Simulation summary

Calculations on orthorhombic Ag₃Sn(001) grown on cubic ZrN(100) with r2SCAN+rVV10 yield a work of separation W_sep of 1.53 J m-2, a smallest cross-interface atomic separation of 2.82 Å and a work function of Ag₃Sn minus that of ZrN of 2.26 eV.
Calculations on monoclinic SnGaInO₅ in P2/m, no. 10 with r2SCAN shifted to the HSE06 gap yield a static index of refraction (electronic only) of 1.87, a high-frequency dielectric constant of 3.51, an index of refraction at 589 nm of 1.91, a zero-frequency electronic birefringence Δn(0) of 0.059, an optical anisotropy Δn (589 nm) of 0.057 and a V-number of 30.
Calculations on orthorhombic AlFe in Cmmm, no. 65 with r2SCAN yield an iron 3d density of states at the Fermi energy per eV per iron atom of 0.44 and an aluminum 3p density of states at the Fermi energy per eV per aluminum atom of 0.12.
Calculations on orthorhombic Ti₂K₃Cl₉ in Cmc2₁, no. 36 with r2SCAN+U+rVV10 shifted to the HSE06 gap yield a static index of refraction (electronic only) of 1.77, a high-frequency dielectric constant of 3.14, an index of refraction at 589 nm of 1.82, a zero-frequency electronic birefringence Δn(0) of 0.028, an optical anisotropy Δn (589 nm) of 0.046 and an optical absorption edge at 1 μm⁻¹ (direct transitions only) of 2.70 eV.
With r2SCAN, we obtain for tetragonal Sn₂AgCuSr in I4̄m2, no. 119 a ⟨V_Bader⟩(Sr) of 20.5 Å3, a ⟨V_Bader⟩(Cu) of 18.9 Å3, a ⟨V_Bader⟩(Ag) of 23.4 Å3 and a ⟨V_Bader⟩(Sn) of 29.0 Å3.
Calculations on trigonal In₂Au₃Ni in P3̄m1, no. 164 with HISS yield a lowest optical phonon frequency at Γ (imaginary shown as negative) of 25.66 cm-1.
Calculations on α-Be₃N₂ with r2SCAN yield a high-frequency dielectric constant of 4.31, an ionic contribution to the dielectric constant of 6.26, a refraction index of 2.08, a double refraction of 0.000, a normal-incidence reflectivity from ε∞ of 0.122 and an electronic polarizability αe of 4.18 Å³ per formula unit.
With PBEsol, we obtain for hexagonal LiICl₂ in P6₃/mmc, no. 194 an average electron effective mass of 0.51 m0.
With r2SCAN, we obtain for HfCuSi2 in P4/nmm (+2.4% biaxial strain in the (001) plane, other dimensions held) a lowest optical phonon frequency at Γ (imaginary shown as negative) of 100.6 cm-1.
With r2SCAN+rVV10, we obtain for triclinic C₃₂H₁₈F₄ in P1̄, no. 2 a ⟨V_Bader⟩(C) of 10.2 Å3, a ⟨V_Bader⟩(H) of 6.5 Å3 and a ⟨V_Bader⟩(F) of 16.0 Å3.
With HSE12s, we obtain for Sn2Si2CGe3 in Cmm2 a calculated band gap of 0.00 eV.
With r2SCAN with spin–orbit coupling, we obtain for free carriers (electrons) in triclinic Ti₃Y₄O₁₂ in P1̄, no. 2 (remark: The electrons are so heavy that they may hop rather than move in bands, which the calculation assumes) a Seebeck coefficient at 600 K and a carrier concentration of 1e+18 cm⁻³ of -757 μV/K, a Seebeck coefficient at 600 K and a carrier concentration of 1e+19 cm⁻³ of -559 μV/K, a Seebeck coefficient at 600 K and a carrier concentration of 1e+20 cm⁻³ of -360 μV/K and a Seebeck coefficient at 600 K and a carrier concentration of 1e+21 cm⁻³ of -157 μV/K.
Calculations on rutile-type ZrO₂ in P4₂/mnm, no. 136 with r2SCAN+rVV10 yield a calculated lowest direct bandgap of 4.12 eV. As measured, ZrO2 (monoclinic, P21/c) has a smallest direct gap of 5.3 eV (electron energy loss spectroscopy).
Calculations on the (101) face of orthorhombic MgSb₂ in Immm, no. 71 with r2SCAN+rVV10 yield an electron work function of 3.98 eV.
With r2SCAN, we obtain for SrGd2O4 in Pnma a 0 K compliance matrix element S11 of 8.60 1/TPa, a 0 K compliance matrix element S22 of 4.95 1/TPa, a 0 K compliance matrix element S33 of 5.77 1/TPa, a 0 K compliance matrix element S12 of -2.00 1/TPa, a 0 K compliance matrix element S13 of -1.15 1/TPa and a 0 K compliance matrix element S23 of -1.56 1/TPa.
With r2SCAN, we obtain for YIrB in P-6m2 a DOS at the Fermi level of 0.76 per eV per atom.
Calculations on glassy molybdenum-iridium (65 at.% Mo and 35 at.% Ir) with r2SCAN (remark: a learned potential made the glass) yield a ρ of 13.803 g/cm3, a mean coordination number ⟨r⟩ of 12.466, an average distance between bonded atoms of 2.819 Å and a ΔEf of 0.047 eV per atom.
With HSE06 with spin–orbit coupling, we obtain for SnCoNb half-Heusler an undoped Seebeck coefficient at 900 K in the density-of-states scattering model of -584 μV/K.
With r2SCAN, we obtain for the (101̄0) face of trigonal FeY₆Si₂S₁₄ in P3, no. 143 (terminated by S over S and Y) a surface energy averaged over both terminations of 0.67 J m-2 and a mean tensile surface stress averaged over in-plane directions of 1.1 N/m.
Calculations on tetragonal Sn₂HgMgP₄ in I4̄, no. 82 with an optimally tuned hybrid with spin-orbit coupling yield a calculated band gap of 1.30 eV.
Calculations on monoclinic RhNi₃V in Cm, no. 8 with r2SCAN yield an elastic tensor component C46 of 0.4 GPa.
Calculations on triclinic Au₂BaSiSeS₃ in P1, no. 1 with r2SCAN (remark: signs depend on the cell's orientation) yield a second harmonic generation (SHG) coefficient d22 of 1.12 pm/V, a second harmonic generation (SHG) coefficient d14 of -0.88 pm/V, a second harmonic generation (SHG) coefficient d11 of 0.69 pm/V and a second harmonic generation (SHG) coefficient d31 of -0.02 pm/V.
Calculations on CoSn3Te in P21 with r2SCAN+rVV10 yield an atomic volume of 24.3 Å3/atom.
Calculations on tetragonal AlMnAg₂Se₄ in I4̄, no. 82 (temperature: 300 K) with r2SCAN+rVV10 yield a cubic anharmonic force as a percentage of the harmonic force at classical thermal displacements of 25, a four-phonon share of heat-carrying phonon scattering in per cent of 29 and a wave-like tunneling share of κL in percent of 11.
Calculations on cubic AlCuRuNb in F4̄3m, no. 216 with PBEsol yield a stiffness matrix element C44 of 83.13 GPa, a Hill-averaged Poisson ratio of 0.397, a longitudinal sound speed in the polycrystalline material of 5.623 km s⁻¹, a transverse wave speed cT in a polycrystalline solid of 2.324 km s⁻¹ and a Debye temperature (elastic) of 323.1 K.
With r2SCAN, we obtain for tetragonal PdCo₂FeN in P4/mmm, no. 123 a bulk modulus B of 212 GPa.
With r2SCAN, we obtain for La8Ru2Rh3 in C2/m a DOS at the Fermi level of 0.59 per eV per atom.
Calculations on HfTaMnRu in P4mm with r2SCAN yield a hafnium 5d density of states at the Fermi energy per eV per hafnium atom of 0.14, a tantalum 5d density of states at the Fermi energy per eV per tantalum atom of 0.15, a manganese 3d density of states at the Fermi energy per eV per manganese atom of 0.17 and a ruthenium 4d density of states at the Fermi energy per eV per ruthenium atom of 0.13.
Calculations on rhombohedral Sn₄Pt₂Co in R3̄m, no. 166 with r2SCAN yield a calculated Eg^SOC of 0.00 eV.
With PBEsol, we obtain for monoclinic MnAu₅Ag₄ in P2/m, no. 10 (remark: not the ground state) a magnetic moment of 0.41 Bohr magnetons per atom.
Calculations on O vacancy in ceria (CeO2) in Fm-3m with r2SCAN (remark: a lower state of v_O(+1) may be missing) yield a (2+/+) CTL above the VBM of 2.13 eV.
With r2SCAN+rVV10 shifted to the HSE06 gap, we obtain for monoclinic MgSiSe₃ in P2₁/c, no. 14 an optical absorption edge at 1 μm⁻¹ (direct transitions only) of 3.17 eV, a calculated absorption edge offset above Eg of 0.40 eV, an optical absorption edge at 10 μm⁻¹ (direct transitions only) of 3.45 eV, an absorption coefficient at 589 nm from direct transitions of 0.00 per μm and an ideal solar cell efficiency for a 0.5 μm thick absorber with direct absorption only of 3.3 %.